{"compound": "Cu3Li", "space_group": "Pm-3m", "method": "PBEsol", "volume [Å³/atom]": 11.4}
{"compound": "CaSnS2", "space_group": "Fd-3m", "method": "LDA", "remark": "doubtful: it includes the strain energy of another functional's geometry", "energy of formation [eV/atom]": -1.53}
{"compound": "AuCuTi4", "space_group": "P4/mmm", "method": "r2SCAN", "reflectance (450 nm) [%]": 57, "reflectance (550 nm) [%]": 61, "reflectance (633 nm) [%]": 60, "reflectance (650 nm) [%]": 60}
{"compound": "B2Ba2CaO6", "space_group": "C2/m", "method": "a hybrid's calculation of manganese's light (HSE06 ΔSCF on r2SCAN+U's structure, scaled to measurement)", "energy of Mn²⁺'s emission [eV]": 2.063}